Laboratory data

compound & method & unit cell volume [Å³] \\
\hline
TiTe2 (octahedral coordination, P-3m1, 3 atoms per cell) & experiment & 79.73 \\
C14H18Br4GeN2 (C2/m, 78 atoms per cell, 173 K, diffraction) & experiment & 909.4 \\
Re2O7 (P212121, Z = 8, diffraction) & experiment & 1036 \\
RhF3 (D0_12, R-3c, hexagonal axes, 24 atoms per cell) & experiment & 282.7 \\
V5Si3 (D8_8, P63/mcm, 16 atoms per cell) & experiment & 212.1 \\
Rb3BiO3 (P213, 28 atoms per cell, single crystal, single-crystal X-ray diffraction) & experiment & 671 \\
VFe2Sn (Fm-3m, Z = 4, diffraction) & experiment & 211.6 \\
CaMgC2O6 (R-3, hexagonal axes, Z = 3, diffraction) & experiment & 321.7 \\